First-principles data

Formula  Space group  Case  Method  Result  experiment
NbSiAs  P4/nmm  -  PBEsol  a 3.475 Å; lattice parameter c 7.874 Å; calculated density 6.842 g/cc; ⟨d_NN⟩ 2.595 Å; d_min(Nb–first shell) 2.653 Å; maximum first-shell Nb–neighbour separation r_max 2.811 Å  a = 3.491, c = 7.899 Å (diffraction)
Mn4Si3S  R3  -  PBE  magnetization M 0.25 μB per atom  -
LuIrBe  P-6m2  -  r2SCAN  heat of formation -0.72 eV atom⁻¹  -
PbSn3O4  Pmm2  sheet, 1 layer  MACE-MPA-0+D3(BJ) (machine-learned potential)  cleaving energy 0.57 J/m2  -